First-principles data

ordered In0.5Al0.5N (Pna2_1) by r2SCAN -> average linear thermal expansivity at T = 300 K 3.6 ppm/K, mean CLTE, 300 K to 1000 K 5.2 ppm/K, coefficient of thermal expansion at 300 K in the full quasiharmonic approximation 3.7 ppm/K, Grüneisen parameter γ at 300 K 0.82, thermal pressure slope αV·KT at 300 K 1.9 MPa/K, zero-point lattice expansion ΔV/V 0.70 % of volume
Ni3P (I-4) by r2SCAN -> average linear thermal expansivity at T = 300 K 11.8 ppm/K, mean CLTE, 300 K to 1000 K 12.8 ppm/K, coefficient of thermal expansion at 300 K in the full quasiharmonic approximation 12.6 ppm/K, electronic contribution to the CTE 0.1 ppm/K, Grüneisen parameter γ at 300 K 2.14, thermal pressure slope αV·KT at 300 K 7.6 MPa/K; vs lab value: linear thermal expansion coefficient 12.65 10⁻⁶/K (300 to 1073 K)
ordered Hf0.5Ti0.5O2 (P-1) by r2SCAN -> average linear thermal expansivity at T = 300 K 5.2 ppm/K, coefficient of thermal expansion at 300 K in the full quasiharmonic approximation 5.6 ppm/K, Grüneisen parameter γ at 300 K 0.91, thermal pressure slope αV·KT at 300 K 2.6 MPa/K, zero-point lattice expansion ΔV/V 0.59 % of volume, volume V at T = 300 K 10.95 A^3/atom
wurtzite GaN (P63mc) by r2SCAN -> average linear thermal expansivity at T = 300 K 3.9 ppm/K, mean CLTE, 300 K to 1000 K 5.4 ppm/K, coefficient of thermal expansion at 300 K in the full quasiharmonic approximation 4.0 ppm/K, Grüneisen parameter γ at 300 K 0.88, thermal pressure slope αV·KT at 300 K 2.2 MPa/K, zero-point lattice expansion ΔV/V 0.69 % of volume; vs lab value: linear thermal expansion coefficient 5.6 10⁻⁶/K
Ti2CN (P4/mmm) by r2SCAN -> average linear thermal expansivity at T = 300 K 6.8 ppm/K, mean CLTE, 300 K to 1000 K 8.5 ppm/K, coefficient of thermal expansion at 300 K in the full quasiharmonic approximation 7.1 ppm/K, electronic contribution to the CTE 0.1 ppm/K, Grüneisen parameter γ at 300 K 1.85, thermal pressure slope αV·KT at 300 K 5.6 MPa/K; vs lab value: TiC0.5N0.5 (alloy, Fm-3m): linear thermal expansion coefficient 8.8 10⁻⁶/K (298 to 1273 K, high-temperature powder XRD)
CaZn5 (P6/mmm) by r2SCAN -> average linear thermal expansivity at T = 300 K 21.0 ppm/K, coefficient of thermal expansion at 300 K in the full quasiharmonic approximation 24.0 ppm/K, electronic contribution to the CTE 0.1 ppm/K, Grüneisen parameter γ at 300 K 1.89, thermal pressure slope αV·KT at 300 K 4.4 MPa/K, zero-point lattice expansion ΔV/V 0.64 % of volume
orthorhombic CrVO4 (Cmcm) by r2SCAN+U -> average linear thermal expansivity at T = 300 K 4.5 ppm/K, mean CLTE, 300 K to 1000 K 5.9 ppm/K, coefficient of thermal expansion at 300 K in the full quasiharmonic approximation 4.6 ppm/K, Grüneisen parameter γ at 300 K 0.55, thermal pressure slope αV·KT at 300 K 1.4 MPa/K, zero-point lattice expansion ΔV/V 0.67 % of volume